Computed values

r2SCAN meta-GGA run on wurtzite OZn finished: density = 5.72 g/cm³, energy above competing phases = -971 meV/atom, cohesive energy = 3.79 eV/atom; vs experimental value: density = 5.66 g/cm³ (hexagonal), cohesive energy = 3.78 eV per atom
a learned potential, harmonic, on a structure that the potential relaxed and DFT didn't run on orthorhombic PbS (lead sulfide) in #63 finished: lowest optical phonon at Γ (negative if imaginary) by a learned potential = -48 cm⁻¹, highest phonon at Γ without the LO shift by a learned potential = 221 cm⁻¹, lowest phonon among the waves that double the cell (negative if imaginary) by a learned potential = -20 cm⁻¹, most imaginary phonon (negative, or 0 if there is none) by a learned potential = -48 cm⁻¹, top of the phonon spectrum by a learned potential = 275 cm⁻¹; vs experimental value: PbS (Fm-3m): highest zone-centre phonon = 65 cm⁻¹ (at 300 K)
DFT-LDA run on Hf2Ti2N4BrCl3 in Pm finished: computed band gap = 1.00 eV
DFT-LDA run on hexagonal ReS2Te2Zr in #187 finished: density of states within about 0.2 eV of the Fermi level = 0.851 states/eV per atom, largest spin moment on one atom = 0.000 μB
r2SCAN meta-GGA run on hexagonal TaNbC2 (tantalum niobium carbide) in #194 finished: formation energy = -0.69 eV/atom
r2SCAN meta-GGA run on orthorhombic CoCuLaO5Sr in #25 finished: density = 6.29 g/cm³, cohesive energy = 5.42 eV/atom
HSE06 hybrid DFT run on hexagonal O3TeTl2 in #173 finished: volume = 25.9 Å³/atom; vs experimental value: O3TeTl2 (Pban): volume = 20.07 Å³/atom (diffraction)
DFT (PBEsol) run on rock-salt CZr in #225 (remark: without LO-TO splitting) finished: highest zone-center phonon frequency = 440 cm-1; vs experimental value: zone-centre TO phonon = 13 THz (zone-centre optical mode, TO and LO not distinguished)
r2SCAN meta-GGA run on orthorhombic Ar2K2PtS2 in #65 finished: net magnetic moment = 0.00 μB/atom
PET-OMAD-S (machine-learned potential) run on full-Heusler Ga2IrLi, at 6 GPa finished: shear modulus (Hill average) = 36.82 GPa, Young's modulus (Hill average) = 102.4 GPa, elastic constant C11 = 166.1 GPa, elastic constant C12 = 151.7 GPa, elastic constant C44 = 91.09 GPa, Poisson's ratio (Hill average) = 0.391
r2SCAN+rVV10 run on tetragonal LaRh2Ga2 intermetallic in #129 finished: computed band gap = 0.00 eV
r2SCAN meta-GGA run on tetragonal CsAgF2 (cesium silver fluoride) in #140 finished: volume = 21.8 Å³/atom